DFT results

According to DFT-r2SCAN, CuZnSnO$_{4}$ [Imma] has an energy above the convex hull of 40 meV/atom, a cohesive energy of 4.30 eV/atom, a ρ$_{calc}$ of 6.40 g cm⁻³ and a SOC-corrected formation energy of -1.445 eV/atom. According to DFT-r2SCAN, Mg$_{2}$Pd$_{8}$Te [Immm] has an E$_{f}$ of -0.40 eV/atom. At the DFT-PBEsol level, hcp Rb [P63/mmc] shows a minimum optical phonon frequency ω$_{min}$ at the Γ point (imaginary modes negative) of 19.93 1/cm. According to BEEF-vdW, Sr$_{2}$BN$_{2}$I [R$\bar{3}$m] has a volume per atom of 24.3 Å³/atom. When Sr2BN2I (P21/m) is measured, the volume is 23.97 Å³/atom (diffraction). At the DFT-r2SCAN level, the (100) surface plane of gamma-elemental iron (Fe-terminated, with Fe beneath) shows a mean of the two principal surface stresses (tension positive) of 2.3 N/m. At the r2SCAN with HSE06 band edges level, an Al self-interstitial (Al$_{i}$) in Ba$_{3}$Al$_{2}$F$_{12}$ [Pnnm] shows a ZPL energy for hole capture by the +2 charge state of 5.13 eV, a lattice relaxation energy for hole capture by the +2 charge state of 2.55 eV, a PL peak position for radiative hole capture by the +2 charge state of 2.57 eV and a free-to-bound emission linewidth at 300 K (hole capture in charge state +2) of 0.95 eV. According to DFT-r2SCAN, ScRuIrGa [F$\bar{4}$3m] has a real relative permittivity (n² − k²) at 633 nm of 9.0 and an imaginary relative permittivity (2nk) at 633 nm of 19. At the r2SCAN+rVV10 with HSE06 band edges level, a substitutional Ta impurity at the Th site (TaTh) in SrThBr$_{6}$ [Pmma] shows an E$_{ZPL}$ (electron capture, initial charge +1) of 2.29 eV, an E$_{rel}$ (e⁻ capture at q = +1) of 0.60 eV, an average vibrational quantum for electron capture by a centre of charge +1 of 15 meV, a Huang–Rhys factor S (lower bound, electron capture, q = +1) of 38.9, a classical electron capture barrier for charge state +1 of 1.18 eV and a PL band maximum ħω_max for radiative capture of a CBM electron in charge state +1 of 1.69 eV. At the r2SCAN+rVV10 shifted to the HSE06 gap level, tetragonal MgK₂SiTe₄ [#121] shows a refractive index n (λ → ∞) of 2.44, a high-frequency dielectric constant ε$_{∞}$ of 5.94, an index of refraction n for 589 nm light of 2.64, an optical birefringence (λ → ∞) of 0.173, a double refraction for 589 nm light of 0.225 and an optical absorption edge at 1 μm⁻¹ (direct transitions only) of 2.77 eV. At the DFT-r2SCAN level, FeCoGaAl [Pmmm] shows a mean Fe spin moment together with the spin it induces in its surroundings of 1.64 μ_B and a mean Co spin moment together with the spin it induces in its surroundings of 0.85 μ_B. At the DFT-r2SCAN level, Y5SbS4 [Immm] shows a plasma frequency of 4.85 eV, an rms electron group velocity at E$_{F}$ of 6.90 ×10⁵ m/s, a bulk resistivity × electron mean free path of 15.6 ×10⁻¹⁶ Ω m², an ω$_{p}$,min of 3.92 eV, an ω$_{p}$,max of 5.66 eV and an electrical resistivity times electron mean free path (ρ·λ) for transport along the best axis of 12.2 ×10⁻¹⁶ Ω m². According to r2SCAN+rVV10, KAgPuTeSe$_{2}$ [P2$_{1}$/m] has a normalized first moment of the occupied Pu 5f projected density of states about E$_{F}$ of -1.50 eV, a Te 5s PDOS per atom integrated over occupied states of 1.8, a normalized first moment of the occupied Te 5s projected density of states about E$_{F}$ of -10.70 eV, a Te 5p PDOS per atom integrated over occupied states of 4.5, a normalized first moment of the occupied Te 5p projected density of states about E$_{F}$ of -1.95 eV and a Se 4p PDOS per atom integrated over occupied states of 4.6.